Sr5GaSi2 (space group I4/mcm) by r2SCAN -> mean Bader charge (Sr) 1.23 e, mean Bader charge (Ga) -2.41 e, mean Bader charge (Si) -1.86 e
rubidium lead bismuth bromide (RbPbBiBr6) (space group P-31c) by r2SCAN+rVV10 -> mean Bader charge (Rb) 0.86 e, mean Bader charge (Pb) 1.21 e, mean Bader charge (Bi) 1.54 e, mean Bader charge (Br) -0.60 e
Fe2Pt intermetallic (space group Pnma) by r2SCAN -> sizes of spin moments (with spin-orbit coupling, Fe) 3.09 μB, sizes of spin moments (with spin-orbit coupling, Pt) 0.38 μB, net spin moment (with spin-orbit coupling) 6.30 μB per formula unit
ordered Mg0.5Zn0.5Se (space group I-42d) by r2SCAN and r2SCAN+rVV10 (remark: signs depend on the cell's orientation) -> ions' part of the Pockels coefficient (r41) 0.08 pm/V, ions' part of the Pockels coefficient (r63) 0.14 pm/V
C40 chromium disilicide by HSE06+D3 -> formation energy -0.29 eV per atom; vs expt.: formation enthalpy = -24 kcal/mol (C40)
Nb2MoAl9 intermetallic (space group Fmmm) by HSE06 -> volume 15.4 Å³ per atom
alpha-AgGaO2 (space group R-3m), at 5 GPa by r2SCAN -> volume 11.7 Å³ per atom; vs expt.: AgGaO2 (Pna21) at ambient pressure: volume = 13.59 Å³/atom (293 K, diffraction)
calcium iridium ruthenium silicide (CaIrRuSi2) (space group I-4m2) by revTPSS -> density of states within about 0.2 eV of the Fermi level 0.504 states/eV per atom